[r²SCAN] rhombohedral InLi2IO6 (R3): formation enthalpy = -1.35 eV per atom
[r2SCAN+rVV10] tetragonal TaBa2Se2S2 (I4/mmm): C11 = 145 GPa, C12 = 44.7 GPa, C13 = 28.9 GPa, C33 = 104 GPa, C44 = 20.7 GPa, C66 = 41.3 GPa
[r2SCAN+rVV10] rhombohedral NiBa2Ge (R3m): bulk modulus B = 18 GPa
[r²SCAN] triclinic HfSr4N4 (P-1): density of states effective mass for electrons = 0.39 mₑ, 300 K effective density of conduction-band states NC = 6e+18 cm^-3, energy difference between the first and second conduction bands = 0.78 eV, effective mass of holes = 2.0 mₑ, density-of-states mass md* for holes = 2.8 mₑ, hole effective density of states (Nv) at room temperature = 1.2e+20 cm^-3
[r2SCAN+rVV10] monoclinic KRbSiS3 (C2/m): electron effective mass m* = 0.92 mₑ
[r²SCAN] hexagonal Al2Pd4HfY (P-6m2): formation enthalpy = -0.89 eV per atom
[PET-OMat-S (machine-learned potential)] tetragonal AlZrC2 (P4/mmm): formation enthalpy = -0.04 eV per atom
[r²SCAN] monoclinic VInO4 (C2/m): net magnetization = 0.00 Bohr magnetons per atom
[rMS-RPBEl] monoclinic Fe2La2P2N (C2/m), (110) face, 10.4 Å film (remark: doubtful: it includes the strain energy of another functional's geometry): E_surf = 1.25 J/m^2
[r²SCAN] orthorhombic Zn3AgBa (Fmm2): C44 = 15.4 GPa, C55 = 18.0 GPa, C66 = 34.4 GPa
[GGA-PBEsol] famatinite Cu3SbS4 (I-42m), +2% uniaxial strain along [100] (remark: without LO-TO splitting): highest phonon wavenumber at q = 0 (without LO–TO splitting) = 304 cm-1; vs experimental value: Cu3SbS4 (I-42m): highest zone-centre phonon 340 cm⁻¹ (nanostructure, micro-Raman)
[r²SCAN] CoC2N4H2 (Pnnm): square root of the per-axis mean-square displacement (MSD) of Co at 0 K = 0.046 Å, square root of the per-axis mean-square displacement (MSD) of C at 0 K = 0.062 Å, square root of the per-axis mean-square displacement (MSD) of N at 0 K = 0.067 Å, square root of the per-axis mean-square displacement (MSD) of H at 0 K = 0.137 Å